{"formula": "TlRhPaS3", "sg": "Cmcm", "xc": "DFT-r2SCAN", "cell volume per atom [Å3/atom]": 23}
{"formula": "MoRuAg", "sg": "I4mm", "xc": "DFT-PBEsol", "cell volume per atom [Å3/atom]": 15}
{"formula": "BaSbO2Cl", "sg": "Cmcm", "experiment": "volume = 20.63 Å³/atom (diffraction)", "xc": "DFT-r2SCAN", "cell volume per atom [Å3/atom]": 21}
{"formula": "SrYSi", "sg": "P4/nmm", "xc": "DFT-PBEsol", "cell volume per atom [Å3/atom]": 29}
{"formula": "magnesium manganese silicate (MgMnSiO4)", "sg": "Pnma", "xc": "r²SCAN+U", "cell volume per atom [Å3/atom]": 11}
{"formula": "Ta2Co2GeSi", "sg": "Pmc21", "xc": "DFT-PBEsol", "cell volume per atom [Å3/atom]": 13}
{"formula": "Na2In3Sn2B4N4", "sg": "P-6m2", "xc": "DFT-PBEsol", "cell volume per atom [Å3/atom]": 20}
{"formula": "lanthanum orthotellurate (La2TeO6)", "sg": "P212121", "xc": "DFT-r2SCAN", "cell volume per atom [Å3/atom]": 15}
{"formula": "GaAsO3", "sg": "R3m", "xc": "DFT-r2SCAN", "cell volume per atom [Å3/atom]": 12}
{"formula": "Cs2RbOs3O12", "sg": "R-3m", "xc": "DFT-r2SCAN", "cell volume per atom [Å3/atom]": 16}
{"formula": "ScMnGe", "sg": "I4/mmm", "xc": "DFT-PBEsol", "cell volume per atom [Å3/atom]": 16}
{"formula": "Ba3O", "sg": "Cmme", "xc": "MACE-MPA-0 (machine-learned potential)", "cell volume per atom [Å3/atom]": 56}
{"formula": "Hg2SnSiAs4", "sg": "I-4", "xc": "r²SCAN+rVV10", "cell volume per atom [Å3/atom]": 26}
{"formula": "InAl4P4As", "sg": "R3m", "xc": "DFT-PBEsol", "cell volume per atom [Å3/atom]": 22}
{"formula": "Rh5AuAl4", "sg": "P4/mmm", "xc": "DFT-r2SCAN", "cell volume per atom [Å3/atom]": 14}
{"formula": "monoclinic Mo9O26", "sg": "P2/c", "experiment": "volume = 13.86 Å³/atom (diffraction)", "xc": "r²SCAN+U", "cell volume per atom [Å3/atom]": 14}
{"formula": "Cd4SeTe3", "sg": "Pmm2", "xc": "DFT-PBEsol", "cell volume per atom [Å3/atom]": 33}
{"formula": "K2CdGeSe4", "sg": "I-4", "xc": "r²SCAN+SOC", "cell volume per atom [Å3/atom]": 31}
{"formula": "Hf2ZrSe6", "sg": "R-3", "xc": "rVV10", "cell volume per atom [Å3/atom]": 26}
{"formula": "scandium oxyorthosilicate (Sc2SiO5)", "sg": "I41/amd", "xc": "DFT-r2SCAN", "cell volume per atom [Å3/atom]": 12}
{"formula": "NiCu2", "sg": "I4/mmm", "xc": "DFT (LDA)", "cell volume per atom [Å3/atom]": 11}
{"formula": "LaRh2SbP", "sg": "P4/nmm", "xc": "DFT-r2SCAN", "cell volume per atom [Å3/atom]": 19}
{"formula": "Si2Ge3C", "sg": "Cm", "xc": "HSE12s", "cell volume per atom [Å3/atom]": 17}
{"formula": "Mg3CdS4", "sg": "P-43m", "case": "-0.75% uniaxial strain along [001]", "xc": "DFT (LDA)", "cell volume per atom [Å3/atom]": 23}